SbF3 (Ama2), at 0.5 GPa; rVV10; lowest zone-centre optic mode frequency (negative when imaginary) 64.43 cm^-1
monoclinic Nb2V2B3 (niobium vanadium boride) (C2/m); HSE06 hybrid DFT; volume 12.1 Å3/atom
monoclinic Ba2CrO4 (barium chromium oxide) (P21/m); r²SCAN+U; Ba 5p electron count per atom (filled states) 5.9; mean energy of the filled barium 5p states measured from the valence band edge -12.46 eV; Cr 3d electron count per atom (filled states) 4.0; mean energy of the filled chromium 3d states measured from the valence band edge -3.63 eV; O 2p electron count per atom (filled states) 5.1; mean energy of the filled oxygen 2p states measured from the valence band edge -3.47 eV
monoclinic Sr2LaBiO6 (strontium lanthanum bismuth oxide) (P21/c); r2SCAN meta-GGA; formation energy from the elements -2.59 eV per atom
Cmc21 Ge2ON2(100) on F-43m SiGe(110), fit 2; r²SCAN+rVV10 with HSE06 band edges; hole barrier from Ge2ON2 into SiGe -2.42 eV; electron barrier from SiGe into Ge2ON2 1.03 eV
triclinic Li5Fe5Si7O24 (P1); r²SCAN+U; hull distance 88 meV/atom; ρ_calc 2.65 g/cm³
tetragonal BiNb9O25 (bismuth niobium oxide) (I-4); r2SCAN meta-GGA; ρ_calc 4.96 g/cm³; energy relative to the most stable decomposition products 52 meV/atom; cohesive energy 6.40 eV per atom
hexagonal Bi(CO3)F (P-62m); r²SCAN shifted to the HSE06 gap; n(E ⊥ c) at 589 nm 1.96; n (E ∥ c, λ = 589 nm) 2.16
orthorhombic HfTi5Ga2O2 (hafnium titanium gallium oxide) (Amm2); DFT (PBEsol); Debye temperature from elastic constants 464.1 K
Ta6PtGa (Pm-3); r2SCAN meta-GGA; Re εr at 633 nm wavelength -2.6; ε2 at 633 nm 33
melt-quenched amorphous Mg0.4Al0.39Si0.21O1.405; r²SCAN with HSE06's shift (remark: a learned potential made the glass); calculated Tauc gap 5.317 eV; refractive index at 633 nm 1.629
hexagonal Ta4Cu3 intermetallic (P6/mmm), Cu_Ta (q = 0) (14-fold site), 28-atom cell; r2SCAN meta-GGA; near-Fermi-level density of states (DOS, window half-width ≈ 0.4 eV) 0.799 states/eV per atom
Ti2TaSn (Fm-3m); r2SCAN meta-GGA; maximum on-site magnetic moment 0.64 μ_B; net magnetization 0.00 T; spin polarization ratio at the Fermi energy (absolute value) 0.00 %; FM stabilisation energy against the most favourable competing order -7 meV per magnetic atom
cubic diamond (carbon), P_C–C_i; HSE06 hybrid DFT; E_bind (> 0 is attractive) for Fermi energy at the valence band edge -0.03 eV
melt-quenched amorphous Si–N–O (36.4 at.% Si, 18.2 at.% N and 45.5 at.% O), Mo_Si, mean over sites; HSE06 hybrid DFT (remark: this method missed its lab check in oxides; a learned potential made the glass; HSE06 spreads holes too much in silica); +2 → +1 charge transition level above the valence band top, atoms fixed in the relaxed structure of charge state +2 1.10 eV; E_CBM − ε_vert(+2→+1) 4.36 eV; +1 → 0 charge transition level above the valence band top, atoms fixed in the relaxed structure of charge state +1 2.80 eV; E_CBM − ε_vert(+1→0) 2.65 eV; 0 → +1 charge transition level above the valence band top, atoms fixed in the relaxed structure of charge state 0 0.72 eV; E_CBM − ε_vert(0→+1) 4.73 eV
trigonal Ba9Sn3N2 (barium tin nitride) (P-3m1); r2SCAN meta-GGA; Re εr at 633 nm wavelength 12; ε2 at 633 nm 15
tetragonal EuAg2Si2 (europium silver silicide) (I4/mmm); r2SCAN meta-GGA; modulus of elasticity in shear 50.9 GPa; tensile modulus 127 GPa; ν 0.25; ρ_calc 7.25 g/cm³; bulk modulus of elasticity 84.7 GPa; elastic anisotropy (universal index) 0.17
WPtAu (P4/nmm), (101) surface, 8.1 Å film; DFT (PBEsol); surface energy σ 2.11 J/m2
Gd3GaS6 (Cmc21); r2SCAN meta-GGA; energy separation to the next valence band of the same spin 0.01 eV
monoclinic Sr2GaSbP (P21/m); HSE06 hybrid DFT; calculated band-gap energy (incl. SOC) 0.00 eV
rhombohedral Ti2W3 intermetallic (R-3m); r2SCAN meta-GGA; titanium site moment 0.20 μ_B
CaRu2As2 (I4/mmm); r2SCAN meta-GGA; r2SCAN λ⟨ω²⟩ with spin-orbit correction where applied 96 meV²; electron-phonon-coupling-weighted log-average phonon energy 15.1 meV
sillenite bismuth silicon oxide; r2SCAN meta-GGA; compression modulus 64 GPa [measured: bulk modulus 63 GPa (powder, synchrotron X-ray diffraction under pressure)]
orthorhombic LaYNi3 intermetallic (Cmcm); r2SCAN meta-GGA; total magnetic moment per atom 0.00 Bohr magnetons per atom
rhombohedral SmBiNi2O6 (samarium bismuth nickel oxide) (R3); r²SCAN+U shifted to the HSE06 gap (remark: 4f levels left out); calculated absorption onset relative to the band gap 0.37 eV; absorption threshold for vertical transitions at α = 10 μm⁻¹ 2.87 eV; α_direct at λ = 589 nm 0.00 per μm; ideal solar cell efficiency for a 0.5 μm thick absorber with direct absorption only 13.0 %
zinc-blende magnesium telluride, -3% biaxial strain in the (111) plane; PBEsol on HSE06 bands+SOC (remark: doubtful); hole mobility perpendicular to the strained plane at room temperature 22.88 cm2/V·s
tetragonal ZrFeNiSi2 (zirconium iron nickel silicide) (I-4m2); r2SCAN meta-GGA; near-Fermi-level density of states (DOS, window half-width ≈ 0.2 eV) 0.497 states/eV per atom; Hill-averaged shear modulus GH 116.4 GPa; polycrystalline Young's modulus (Hill) 290.6 GPa; C11 323.7 GPa; C12 128.4 GPa; C13 123.1 GPa
monoclinic PrCm5N6 (C2/m); r2SCAN meta-GGA; magnetic moment at the praseodymium sites with 4f moments omitted 0.07 μ_B
P4/mmm FePt(100) on Fdd2 Ag2O3(110); r²SCAN+rVV10; minimum atom–atom distance between film and substrate 1.83 Å; interface dipole -2.66 eV
rhombohedral BiAuSeS (R3m); r2SCAN meta-GGA (remark: signs depend on the cell's orientation); d22 (SHG) -13.0 pm/V; d31 (SHG) -1.27 pm/V; d33 (SHG) -0.87 pm/V
trigonal HfZrInN (hafnium zirconium indium nitride) (P-3m1); DFT (PBEsol); intrinsic resistivity at 300 K 29.7 micro-ohm cm
trigonal Rh3P3I5Br (P31m); vdW-DF2; lowest zone-centre optic mode frequency (negative when imaginary) 39.62 cm^-1